formula, space group, system, theory, remark, net magnetization [μ_B/atom], experimental value
Hf3Zr4TaC4N4, "R-3m, rhombohedral", -, r²SCAN, -, 0.00, -
CoPt, I41/amd, -, r²SCAN, -, 1.21, "CoPt (tetragonal, P4/mmm): saturation moment per atom = 1.18 μB"
CsMnTiOF5, Imma, -, r2SCAN+U, -, 0.00, -
Mn3Pd12Ag, P4/mmm, -, r²SCAN, -, 0.00, -
Mn7F18, "P-1, triclinic", -, r2SCAN+U, -, 1.24, -
BaAg2SiS4, "I-42m, tetragonal", -, HSE06, -, 0.00, -
Rb2UOs3O12, "C2, monoclinic", -, r²SCAN, -, 0.00, -
Np2SnCl8, "C2/m, monoclinic", -, r2SCAN+rVV10, -, 0.73, -
CaLaBiFeO6, Pc, -, r2SCAN+U, -, 0.41, -
SnTaS2, "P63/mmc, hexagonal", -, GGA-PBEsol, -, 0.00, -
Heusler MnCo2Si, "Fm-3m, cubic", ε_biax = -1% in the (001) plane, HSE06, -, 1.26, unstrained MnCo2Si (Fm-3m): saturation moment per atom = 1.225 μB
Y3B, "I4/mmm, tetragonal", -, r²SCAN, the magnetic order is undecided, 0.08, -
AgRuRh2Co2, "Pm, monoclinic", "(2,2) superlattice", TM, -, 0.75, -
Nb3Tc4Ga2, I4/mmm, -, r²SCAN, the magnetic order is undecided, 0.12, -
Ba3HfTiMnO9, "P3m1, trigonal", -, GGA-PBEsol, -, 0.20, -
Ho2GeBr2, "R-3m, rhombohedral", -, HSE06+D3, 4f moments left out, 0.00, -